Computed values

MoVEu2O8 [I-4] by r²SCAN → minimum V–O interatomic distance 1.73 Å, minimum Mo–O interatomic distance 1.77 Å, minimum Eu–O interatomic distance 2.46 Å
alpha-N [Pa-3] by LDA → electron band mass 1.47 m_e
stillwellite-type BaBAsO5 by r²SCAN → volume 13.8 A^3/atom; vs experimental value: BaBAsO5 (P31): volume 13.54 Å³/atom (diffraction)
HgCd4S3Te2 [R3m] by Stillinger-Weber (force field) → minimum optical phonon frequency ω_min at the Γ point (imaginary modes negative) 35.27 cm^-1
Mn5Sc2B4 [Fmmm] by r²SCAN → average partial charge on scandium by Bader partitioning 1.62 e, average partial charge on manganese by Bader partitioning 0.20 e, average partial charge on boron by Bader partitioning -1.06 e
Heusler SnTiRu2 by revPBE → calculated bandgap 0.00 eV
MnInO3 [P-1] by r2SCAN+U → energy above hull (E_hull) 55 meV/atom, density ρ 6.24 g/cm3
AlMgLiNaBTe5 [C222_1] by HSE06, on the structure from B3LYP → electronic contribution to the relative permittivity at the HSE06 level 5.64
I4/mcm Fe2B(101) on P4/mmm BaNb7O9(001) by r2SCAN+rVV10 → work of separation 1.68 J/m2, shortest distance across the interface 1.95 Å, work function of Fe2B minus that of BaNb7O9 1.21 eV
VGe2 [P6_222] by r²SCAN → S11 + S12 at 0 K 3.30 1/TPa, s13(0 K) -0.68 1/TPa, s33(0 K) 3.38 1/TPa
MnS2 [P2_1/m] by HSE06 → calculated min. direct gap 1.13 eV
ScSb5Se3Te6 [Cm], two-dimensional (2D) nanosheet, 2-layer by r2SCAN+D3(BJ) (remark: doubtful) → valence band maximum below the vacuum level 5.22 eV
TiZn2Ge [P4/mmm] by r²SCAN → elastic shear modulus 70 GPa, E-modulus 175 GPa
MgZnCd5Te7 [Cm] by PET-OMAD-S (machine-learned potential) → volume 33.2 A^3/atom
Al4Cu3Ni [P4/mmm] by SOGGA → minimum optical phonon frequency ω_min at the Γ point (imaginary modes negative) 106.8 cm^-1
CdRbAsF6 [P312] by r²SCAN → VB1–VB2 splitting 2.09 eV
Ruddlesden-Popper Zn2K3F7, Zn self-interstitial, in the growth limit that most favours this defect by r2SCAN with HSE06 band edges (remark: further charges may be stable) → ΔE_f(q = +2) with the Fermi energy at the VBM -4.86 eV, ΔE_f(q = 0) with the Fermi energy at the VBM 3.70 eV
Pm-3m LaAlO3(110) on F-43m NbFeSb(110) by r2SCAN+rVV10 with HSE06 band edges → VBM of LaAlO3 relative to NbFeSb -3.18 eV, CBM of LaAlO3 relative to NbFeSb 0.435 eV
Ga2Rh4MnV [P4/mmm] by r2SCAN with spin–orbit coupling → magnetic polarization J (spin only) 0.64 T
6H-A NiBa3Sb2O9 by r2SCAN+U → energy above hull (E_hull) 0.0 meV/atom, density ρ 6.66 g/cm3, formation energy per atom including spin-orbit coupling -2.342 eV atom⁻¹; vs experimental value: NiBa3Sb2O9 (hexagonal elpasolite, P63mc): density 6.64 g/cm³
PHSF2 [P21/c] by r2SCAN+rVV10 → calculated bandgap 4.84 eV
Au2InGaTe4 [I-42m] by r²SCAN → formation enthalpy -0.28 eV atom⁻¹
GaAl2Cr6B6 [C2/m] by PBEsol → DOS near E_F (about ±0.4 eV) 0.596 states/eV per atom
Na4P2S6 [C2/m] by r²SCAN → sodium phonon band centre 148 cm^-1, phosphorus phonon band centre 412 cm^-1, sulfur phonon band centre 229 cm^-1
Ga2InTe4 [I-42m] by r2SCAN+rVV10 → minimum Ga–Te interatomic distance 2.70 Å, minimum In–Te interatomic distance 2.82 Å
KCr5Te8 [C2/m] by r2SCAN+rVV10 → logarithmic derivative of the magnetic moment with respect to volume 0.35, bulk modulus B 38.0 GPa
Pb2ZrTiO6(100) (I4mm) [perovskite (110)] on Ge3N4(10-10) (P31c) by r2SCAN+rVV10 → shortest distance across the interface 1.79 Å
TiK2F5(010) surface [Pnma], terminated by a half-occupied layer of K2F, with F beneath by r2SCAN+U → on-site magnetic moment μ of the outermost Ti atoms 0.70 μB
brannerite-type V2MgO6 by HSE06 → calculated min. direct gap 4.44 eV, calculated band gap including spin-orbit coupling 4.17 eV
La2Ni2Ga3 [C2/m] by r²SCAN → bulk resistivity times mean free path along the axis where the product is largest 21.3 ×10⁻¹⁶ Ω m²
half-Heusler FeNbSb, H interstitial defect, in the growth limit that most favours this defect by r2SCAN with HSE06 band edges → E_form (E_F at midgap) 1.24 eV
příbramite (CuSbSe2) [Pnma], neutral Sb vacancy, Sb-rich by r2SCAN+rVV10 → formation energy before geometry optimization 1.89 eV